With GW (G₀W₀@r2SCAN), we obtain for Mg2(BO3)F (Pnma) a theoretical lowest direct bandgap of 8.42 eV, a renormalisation factor Z at the valence-band maximum of 0.81 and a quasiparticle weight at the conduction band minimum of 0.88.
With DFT-HSE06, we obtain for CsGdZnS3 (cesium gadolinium zinc sulfide) (Cmcm) a theoretical lowest direct bandgap of 3.69 eV. As measured, it has a band gap of 3.7 eV.
With r2SCAN+rVV10, we obtain for C15H16AgN3O3S (P-1) a theoretical lowest direct bandgap of 2.93 eV.
With DFT-HSE06, we obtain for K2Ni3PdF12 (potassium nickel palladium fluoride) (R-3m) a theoretical lowest direct bandgap of 2.01 eV.
With DFT-HSE06, we obtain for Br6ISTa3 (P3m1) a theoretical lowest direct bandgap of 1.58 eV, a bandgap calculated with spin–orbit coupling (SOC) of 1.59 eV and a theoretical smallest same-k valence-to-conduction gap with SOC of 1.59 eV.
Calculations on Ho4MgS7 (Cm) with DFT-HSE06 (remark: 4f levels left out) yield a theoretical lowest direct bandgap of 2.18 eV.
Calculations on LaEuCuO4 (lanthanum europium copper oxide) (I4mm) with DFT-HSE06 yield a theoretical lowest direct bandgap of 2.73 eV.
Calculations on KSr2PuBr8 (potassium strontium plutonium bromide) (P2/m) with DFT-HSE06 yield a theoretical lowest direct bandgap of 3.48 eV.
Calculations on FrRbH2 (francium rubidium hydride) (P4/mmm) with DFT-HSE06 yield a theoretical lowest direct bandgap of 2.79 eV, a bandgap calculated with spin–orbit coupling (SOC) of 2.70 eV and a theoretical smallest same-k valence-to-conduction gap with SOC of 2.70 eV.
Calculations on stannite Cu2ZnGeS4 (I-42m) with DFT-HSE06 yield a theoretical lowest direct bandgap of 1.63 eV. Experiment gives it a band gap of 2.25 eV (stannite, 300 K, direct).
With DFT-r2SCAN, we obtain for T′-CuNd2O4 (I4/mmm) (remark: 4f levels left out) a theoretical lowest direct bandgap of 0.82 eV.
Calculations on Ag2F6Si (C2/m) with DFT-HSE06 yield a theoretical lowest direct bandgap of 4.76 eV, a bandgap calculated with spin–orbit coupling (SOC) of 4.44 eV and a theoretical smallest same-k valence-to-conduction gap with SOC of 4.64 eV.
With r2SCANh, we obtain for Cr2O4Si (Fddd) a theoretical lowest direct bandgap of 3.58 eV, a D_calc of 4.27 g/cm3 and a decomposition energy ΔEd (compound minus competing phases) of 56 meV per atom.
With r2SCAN+U, we obtain for Na5Co2O5 (sodium cobalt oxide) (C2/c) a theoretical lowest direct bandgap of 1.94 eV.
With DFT-HSE06, we obtain for SrCeMoN4 (strontium cerium molybdenum nitride) (P21/m) a theoretical lowest direct bandgap of 2.27 eV and a bandgap calculated with spin–orbit coupling (SOC) of 2.21 eV.
Calculations on YFeO3 (yttrium iron oxide) (P63cm) with DFT-HSE06 yield a theoretical lowest direct bandgap of 3.06 eV. In experiments on YFeO3 (Pnma), the band gap is 2.6 eV (n-type electrode).
Calculations on Ra2ScPaO6 (radium scandium protactinium oxide) (Fm-3m) with DFT-HSE06 yield a theoretical lowest direct bandgap of 5.40 eV, a bandgap calculated with spin–orbit coupling (SOC) of 5.04 eV and a theoretical smallest same-k valence-to-conduction gap with SOC of 5.11 eV.
Calculations on HfZrN2I2 (Pmm2) with DFT-HSE06 yield a theoretical lowest direct bandgap of 2.38 eV, a bandgap calculated with spin–orbit coupling (SOC) of 2.24 eV and a theoretical smallest same-k valence-to-conduction gap with SOC of 2.24 eV.
Calculations on HPSr2 (P21/c) with DFT-HSE06 yield a theoretical lowest direct bandgap of 2.45 eV and a bandgap calculated with spin–orbit coupling (SOC) of 2.31 eV.
Calculations on NaNpO3 (sodium neptunium oxide) (Cc) with DFT-HSE06 yield a theoretical lowest direct bandgap of 2.94 eV.
Calculations on BeGeNa2O4 (P21/c) with DFT-HSE06 yield a theoretical lowest direct bandgap of 5.76 eV and a bandgap calculated with spin–orbit coupling (SOC) of 5.74 eV.
Calculations on CaAl2S4 (calcium aluminum sulfide) (Fddd) with DFT-r2SCAN yield a theoretical lowest direct bandgap of 4.02 eV. As measured, it has a band gap of 4.83 eV (single crystal, 13 K, optical absorption).
With DFT-r2SCAN, we obtain for Fr2ThF6 (francium thorium fluoride) (Immm) a theoretical lowest direct bandgap of 6.90 eV, a bandgap calculated with spin–orbit coupling (SOC) of 6.53 eV and a theoretical smallest same-k valence-to-conduction gap with SOC of 6.79 eV.
Calculations on BaNiPu2S4 (Cmcm) with DFT-HSE06 yield a theoretical lowest direct bandgap of 0.07 eV.
Calculations on Sr2YNbO6 (P21/c) with PBE0 yield a theoretical lowest direct bandgap of 5.73 eV. As measured, it has a band gap of 3.9 eV (powder, diffuse reflectance).
With DFT-HSE06, we obtain for ScNi4Sb (scandium nickel antimonide) (F-43m) a theoretical lowest direct bandgap of 0.66 eV.
Calculations on Ba2GaSnN (barium gallium tin nitride) (P21/m) with DFT-HSE06 yield a theoretical lowest direct bandgap of 0.64 eV, a bandgap calculated with spin–orbit coupling (SOC) of 0.10 eV and a theoretical smallest same-k valence-to-conduction gap with SOC of 0.64 eV.
With DFT-r2SCAN, we obtain for ReAlGe (I4mm) a theoretical lowest direct bandgap of 0.80 eV and a bandgap calculated with spin–orbit coupling (SOC) of 0.12 eV.
Calculations on Br4Cs2S (I4/mmm) with DFT-HSE06 yield a theoretical lowest direct bandgap of 3.02 eV and a bandgap calculated with spin–orbit coupling (SOC) of 2.97 eV.
Calculations on K2Li2NpO4 (C2/m) with DFT-HSE06 yield a theoretical lowest direct bandgap of 3.62 eV.
Calculations on BrFHg3 (Imm2) with r2SCAN+rVV10 yield a theoretical lowest direct bandgap of 1.12 eV and a bandgap calculated with spin–orbit coupling (SOC) of 1.04 eV.
With DFT-HSE06, we obtain for La4Hf3O12 (P-1) a theoretical lowest direct bandgap of 5.38 eV, a bandgap calculated with spin–orbit coupling (SOC) of 5.26 eV and a theoretical smallest same-k valence-to-conduction gap with SOC of 5.37 eV.